Calculated properties

- tetragonal Ga₅AgTi₄ (space group P4/mmm): DFT (r2SCAN) lightness in the CIE L*a*b* color space 75, colour parameter a* 2, b* value 1, CIELAB chroma 2
- reedmergnerite (NaSi₃BO₈): PBE+D3 bulk modulus B0 74 GPa; vs experiment: bulk modulus 69.8 GPa (triclinic feldspar, B ordered in T1o, single crystal, 300 K, high-pressure single-crystal X-ray diffraction)
- rhombohedral Al₂ZnPd₄La (space group R3̄m): DFT (r2SCAN) interband contribution to ε2 at 0.5 eV 112, interband contribution to ε2 at 0.75 eV 58, interband contribution to ε2 at 1 eV 39, interband contribution to ε2 at 1.25 eV 32, interband contribution to ε2 at 1.5 eV 21, interband contribution to ε2 at 2 eV 8.4
- monoclinic Cu₂SiS₃: DFT (r2SCAN) volume 17.4 A^3/atom
- Fm-3m NaI(100) on C2/m Al2O3(100): r2SCAN+rVV10 with HSE06 band edges valence band step from Al₂O₃ to NaI 2.09 eV, conduction band step from Al₂O₃ to NaI -0.0778 eV
- Ag2InGaTe4 (space group I-4), In on Ag's site, site 2a at 0 0 0: hybrid DFT (HSE06) (remark: further charges may be stable) trap level Et − Ev (+2/0) 0.90 eV, trap depth Ec − Et (+2/0) 0.23 eV
- monoclinic SiO₂(001) surface (space group P2₁/c), t_film = 4.1 Å: r2SCAN+D3(BJ)-ATM calculated Eg 6.48 eV; vs experiment: bulk SiO2 (phase not stated): band gap 9.0 eV (indirect)
- rhombohedral CaSrO₂ (space group R3̄m): rigid-ion Morse (force field) lowest zone-center optical phonon frequency (negative if imaginary) 162.3 1/cm
- rhombohedral Pd₆Te (space group R3̄m): DFT (r2SCAN) product of resistivity and electron mean free path along the least favourable axis 13.9 ×10⁻¹⁶ Ω m²
- triclinic C₂₄H₃₈N₄NiO₄P₂S₄ (space group P1̄): r2SCAN+rVV10 11 component of the elastic stiffness tensor in Voigt notation 11.4 GPa, 12 component of the elastic stiffness tensor in Voigt notation 8.0 GPa, 13 component of the elastic stiffness tensor in Voigt notation 10.6 GPa, 22 component of the elastic stiffness tensor in Voigt notation 19.2 GPa, 23 component of the elastic stiffness tensor in Voigt notation 15.2 GPa, 33 component of the elastic stiffness tensor in Voigt notation 30.3 GPa
- monoclinic AgB₂F₈ (space group C2/m): hybrid DFT (HSE06) calculated lowest direct bandgap 3.05 eV
- tetragonal CdCuAgSiSe₄ (space group I4̄), indium-on-cadmium substitution (In(Cd)): r2SCAN with HSE06 band edges trap level Et − Ev (+1/0) 1.26 eV, trap depth Ec − Et (+1/0) 0.11 eV
- Sr2CeO4 (space group Pbam): DFT (r2SCAN) bulk modulus B0 103 GPa
- tetragonal Ga₂CuAsS₂ (space group I4̄m2), positive charge carriers (holes): r2SCAN + SOC (remark: The undoped crystal's own electrons and holes change the coefficient by 10 μV/K or more up to 10¹⁹ per cm³ at 600 K and up to 10¹⁹ at 900 K, and the second set's often at heavier doping and lower temperature too. Those values, of which some even have their sign reversed, hang on the gap, and on giving electrons and holes the same relaxation time. r2SCAN usually makes a gap too narrow. HSE06 gives these bands a gap of 1.14 eV) Seebeck coefficient (1e+18 cm⁻³ doping, 600 K) 114 μV K⁻¹, Seebeck coefficient (1e+19 cm⁻³ doping, 600 K) 450 μV K⁻¹, Seebeck coefficient (1e+20 cm⁻³ doping, 600 K) 274 μV K⁻¹, Seebeck coefficient (1e+21 cm⁻³ doping, 600 K) 116 μV K⁻¹
- orthorhombic MnCl₂·H₂O (space group Pnma): hybrid DFT (HSE06) calculated Eg 4.89 eV
- hexagonal Ta₉Ni₂S₆ (space group P6̄2m): DFT (r2SCAN) calculated band gap with SOC 0.00 eV
- monoclinic Sb₃AsTe₆ (space group P2₁/m): r2SCAN+rVV10 shifted to the HSE06 gap refractive index n along [010] at λ = 589 nm 4.48, refractive index at 589 nm for light polarized at 18° to a 4.98, n (λ = 589 nm, E at 41° to c) 5.51
- monoclinic In₂Au₂Pd₃ (space group C2/m): DFT (r2SCAN) interband contribution to ε2 at 0.5 eV 48, interband contribution to ε2 at 0.75 eV 16, interband contribution to ε2 at 1 eV 15, interband contribution to ε2 at 1.25 eV 16, interband contribution to ε2 at 1.5 eV 12, interband contribution to ε2 at 2 eV 10
- lisiguangite (PtCuBiS₃): DFT (r2SCAN) high-frequency dielectric constant 17.2, phonon contribution to the static permittivity 10.5, optical refractive index 4.15, double refraction 0.275, below-bandgap Fresnel reflectance 0.374, optical polarizability 24.4 Å³ per formula unit
- rhombohedral MgCaTl₂Br₆ (space group R3̄): hybrid DFT (HSE06) calculated lowest direct bandgap 4.73 eV, calculated band gap with SOC 4.39 eV, calculated minimum direct band gap with spin-orbit coupling 4.43 eV
- monoclinic TaGaSrO₅ (space group C2/c), lithium-on-strontium substitution (Li(Sr)): DD-RSH-CAM trap level Et − Ev (0/-1) 1.96 eV, trap depth Ec − Et (0/-1) 4.85 eV
- orthorhombic NbTiSi₄C₆ (space group Pmm2): MACE-MPA-0 (machine-learned potential) lowest zone-center optical phonon frequency (negative if imaginary) 86.68 1/cm
- GaN: DFT (r2SCAN) hole polaron binding energy (Fröhlich model) 103 meV, binding energy Eb of the Frohlich electron polaron 40 meV
- rhombohedral ZrHgK₂I₆ (space group R3): r2SCAN+rVV10 E_hull 99 meV/atom, crystal binding energy relative to isolated atoms 2.87 eV/atom, mass density 4.33 g cm⁻³, formation energy E_f calculated with spin–orbit coupling (SOC) -1.118 eV/atom
- orthorhombic WTi₃CN₂ (space group Imm2): DFT (r2SCAN) 589 nm reflectivity 53.11 %, n at 589 nm 2.966, extinction coefficient κ (λ = 589 nm) 3.094, n at 193 nm 1.838, extinction coefficient κ (λ = 193 nm) 1.980
- trigonal Zn₂Ag₂Mg₃P₄ (space group P3̄m1): DFT (r2SCAN) ⟨q_Bader⟩(Mg) 1.67 e, ⟨q_Bader⟩(Ag) -0.39 e, ⟨q_Bader⟩(Zn) 0.65 e, ⟨q_Bader⟩(P) -1.38 e
- trigonal CePbKCl₆ (space group P3̄1c): r2SCAN+U energy offset ΔE to the next same-spin valence band 0.00 eV, absolute energy difference between the majority- and minority-spin VBMs 1.61 eV
- tetragonal Cu₂Pt₉Mn (space group P4/mmm): DFT (r2SCAN) volume 14.6 A^3/atom
- triclinic RbSb₂Se₄ (space group P1̄): r2SCAN+rVV10 hole effective mass at 16° from [110] 0.64 mₑ, hole effective mass at 8° from [11̄0] 0.92 mₑ, hole effective mass mh* at 6° from [001] 2.0 mₑ
- monoclinic NdSO₅H (space group P2₁/c), zirconium-on-neodymium substitution (Zr(Nd)): r2SCAN with HSE06 band edges no-phonon line energy for hole trapping by the defect in charge state 0 4.98 eV, E_rel (h⁺ capture at q = 0) 1.21 eV, average phonon energy for hole capture in charge state 0 72 meV, crossing-point barrier for nonradiative multiphonon hole capture by the center in charge state 0 2.94 eV, luminescence band maximum for radiative capture of a hole by the defect with charge 0 3.77 eV, free-to-bound emission linewidth at 300 K (hole capture in charge state 0) 0.74 eV
- YMg4Ag (space group Pmma): DFT (r2SCAN) bulk modulus B0 50 GPa
- filled beta-manganese Co₂Mo₃N(111) surface: DFT (r2SCAN) surface energy 2.72 J/m²